Compound  Space group  System  Theory  V/N [Å^3/atom]  experiment
Ti6RuBi2  P-62m  -  r2SCAN  18.8  -
thorium tritelluride (ThTe3)  Cmcm  -  r2SCAN+rVV10  36.5  -
NbF4  I4/mmm  +2% uniaxial strain along [100]  optB86b-vdW  13.5  -
C10H21Br2N3  P21  -  r2SCAN+rVV10  9.7  -
ZrPd5Au6  Immm  -  r2SCAN  16.6  -
InSb2Se  P-1  -  PET-OMat-S (machine-learned potential)  36.1  -
Pb3Zn2SeSTe3  Cm  -  PBEsol  30.4  -
Ti2As2TeSe  Imm2  -  BEEF-vdW  19.6  -
Ti5Co4Pt  P4/mmm  -  r2SCAN  13.8  -
CaMg6La  P-6m2  -  r2SCAN-L  26.6  -
Tm3Pd4Ge4  Immm  -  r2SCAN  18.1  volume = 18.25 Å³/atom (diffraction)
Zr3CN2  P-3m1  -  PBEsol  12.1  -